We ran DFT (r2SCAN) on NiGaO5P [C2/m] and found that its crystallographic density Dx is 4.26 g/cm³ and its cohesive energy of the solid is 5.15 eV/atom.

We ran DFT (PBE) on TlNi2Se3 (thallium nickel selenide) [R-3m] and found that its net magnetization is 0.0 μ_B/atom.

We ran DFT (r2SCAN) on Zr3Pt3Sb4 (zirconium platinum antimonide) [I-43d] and found that its crystallographic density Dx is 10.60 g/cm³ and its cohesive energy of the solid is 5.34 eV/atom.

We ran SevenNet-0 (machine-learned potential) on Li3OBr antiperovskite (remark: without LO-TO splitting) and found that its top zone-centre optical mode is 450 cm^-1.

When a 2D sheet of Hf2ZrS6 (hafnium zirconium sulfide) [C2/m] (2 ML) is calculated with PBE+D3(BJ), the cleaving energy is 0.4 J m⁻².

We ran hybrid DFT (HSE06) on BeGeN2 [Pm] and found that its net magnetization is 0.0 μ_B/atom.

When Sb3O4Cl [P2/c] is calculated with r²SCAN+rVV10, the E_form is -1.4 eV/atom.

We ran r²SCAN+rVV10 on Li3InO3 [P-31m] and found that its volume per atom is 10 Å3/atom. In the lab, Li3InO3 (P-3c1) shows a volume of 9.91 Å³/atom (diffraction).

When MoSeTe [P-6m2] (+2% isotropic strain within the (0001) plane) is calculated with PBE+D3(BJ), the calculated band gap is 0.3 eV.

When B2 NiAl [Pm-3m] is calculated with DFT (PBE), the E_form is -0.6 eV/atom. Experiment gives NiAl (Pm-3m) a formation enthalpy of -28.3 kcal/mol (CsCl type, 298 K).

When Mn2InO4 (manganese indium oxide) [Imma] is calculated with r²SCAN+rVV10, the energy gain of the FM state over the most stable alternative spin configuration is -45 meV per magnetic atom.

When ZrGeO4 [I4_1md] is calculated with DFT (r2SCAN), the net magnetization is 0.0 μ_B/atom.

When Ar2AgVF6 [Fm-3m] is calculated with DFT (r2SCAN), the E_form is -2.0 eV/atom.

When LiGaO2 (lithium gallium oxide) [I4_1/amd] is calculated with DFT (r2SCAN), the volume per atom is 9 Å3/atom. When LiGaO2 (Pna21) is measured, the volume is 10.75 Å³/atom (diffraction).

We ran r²SCAN, of the electrons alone, at long wavelengths on CdBiO2I [P2_1/m] and found that its Δn is 0.129 and its n is 2.287.

We ran r²SCAN+rVV10 on YAl2SbS6 [Pm] and found that its volume per atom is 24 Å3/atom.

When Na2KBO3 [Pmmn] is calculated with DFT (PBE), the crystallographic density Dx is 2.46 g/cm³, the energy above the convex hull of competing phases is -15 meV/atom and the cohesive energy of the solid is 4.63 eV/atom.

We ran a Pourbaix diagram (r²SCAN, with tabulated energies of ions and oxides) on calcite-type AlBO3 (pH: 7) and found that its energy above the Pourbaix hull at pH = 7 and E = 1.23 V is 0.08 eV/atom and its mole fraction of constituent elements other than O and H leached or evolved as gas at 1.23 V, pH 7 is 50 %.

When the Nb-Rh-Zn compound NbRhZn2 [Fm-3m] is calculated with DFT (r2SCAN) (remark: the magnetic order is undecided), the max. atomic moment is 0.14 Bohr magnetons, the Js is 0.04 T, the abs((N_↑ − N_↓)/(N_↑ + N_↓)) at EF is 85 % and the energy gain of the FM state over the most stable alternative spin configuration is 0.8 meV per magnetic atom.

We ran DFT (PBEsol) on MgHgS2 (magnesium mercury sulfide) [P-4m2] (+2% isotropic strain within the (001) plane) and found that its volume per atom is 24 Å3/atom.

When NaMgAs [P4/nmm] is calculated with DFT (r2SCAN), the E_form is -0.8 eV/atom.

We ran DFT (PBEsol) on zinc-blende BP [F-43m] and found that its bulk elastic modulus is 169 GPa. In the lab, it shows a bulk modulus of 172 GPa.

We ran hybrid DFT (HSE06) on Cs3AuO3 [P-1] and found that its net magnetization is 0.0 μ_B/atom.

When IrTe2I [Pca21] is calculated with r²SCAN+D4, the E_form is -0.3 eV/atom.